First-principles data

DFT-r2SCAN gives CdGeN2 in I-42d a powder SHG coefficient of 1.72 pm/V, a largest nonlinear optical coefficient d with fundamental and second harmonic polarised in the same direction of 2.35 pm/V and a Miller coefficient of 0.012 pm/V.
DFT-HSE06 gives Cl on O's site in WO2Cl2 in Pmc21 (site 2a at 0 0.49 0.48) (remark: further charges may be stable) a donor level (+/0) above Ev of 2.59 eV and a donor level (+/0) below Ec of 0.61 eV.
DFT-HSE06 gives a (100)-oriented tetragonal ScY4Sb5 surface in I4/m (9.6 Å thick film) (remark: doubtful: it includes the strain energy of another functional's geometry) a surface formation energy of 0.80 J/m^2.
DFT-r2SCAN gives orthorhombic IrNiCoFe in Pmmm a saturation magnetization of 1.51 T and a DOS spin polarization at EF of -33 %.
revPBE+D3 predicts that orthorhombic FeBiBa2S5 in Pnma has a volume of 25.2 Å3/atom. As measured, it has a volume of 26.52 Å³/atom (293 K, diffraction).
DFT-r2SCAN gives monoclinic AuAsOS in P2_1 an electron m* at 14° relative to [10−1] of 0.66 m₀, an electron m* at 20° relative to [101] of 1.1 m₀ and an effective mass of electrons along the crystallographic b axis of 1.5 m₀.
DFT-r2SCAN gives hexagonal Ga6Y2Ca in P6/mmm a wavelength of the dip in R(λ) of 440 nm and a reflectance at the dip of 38 %.
r2SCAN+rVV10 predicts that amorphous C70Si30 at 2.770 g/cm³ (remark: a learned potential made the glass) has a 300 K min. thermal conductivity (Cahill-Pohl) of 1.7 W/(m·K), a high-temperature amorphous limit of thermal conductivity (Cahill–Pohl) of 2.8 W/(m·K), a longitudinal acoustic (LA) sound velocity vLA of 10.7 km/s and a transverse elastic wave velocity of 6.26 km/s.
r2SCAN+U predicts that monoclinic MnSb2O6Se in C2/c has a total magnetic moment per atom of 0.00 μB/atom.
r2SCAN + SOC gives tetragonal Co8Nb in I4/mmm a spin magnetisation of 1.36 T.
DFT-r2SCAN predicts that tetragonal PbPd2Tm2 in P4/mbm has an interband ε2 at 3 eV of 14 and an interband ε2 at 5 eV of 6.5.
r2SCAN+U shifted to the HSE06 gap predicts that Cs2LiCoO4 in Fddd has a static refractive index n(0) of 1.91, a high-frequency dielectric constant ε∞ of 3.64, a real refractive index (589 nm) of 2.07, a long-wavelength birefringence of 0.230, a refractive-index anisotropy at 589 nm of 0.363 and a direct-transition absorption onset at α = 1 × 10⁴ cm⁻¹ of 2.42 eV.
DFT-r2SCAN gives triclinic Ba2CuAs2O8 in P-1 a formation energy of -2.02 eV/atom.
DFT-r2SCAN gives monoclinic Sn2AlAu8 in C2/m an electronic density of states N(EF) with SO coupling of 0.36 per eV per atom.
DFT-r2SCAN predicts that monoclinic Ga2SrGe2O8 in P2_1/c has an E_above_hull of 0.0 meV atom⁻¹, an E_coh of 5.13 eV/atom and a mass per unit volume of 4.33 g/cc.
DFT-PBEsol predicts that monoclinic Ga2Na2OSe3 in C2 has a compression modulus of 35 GPa.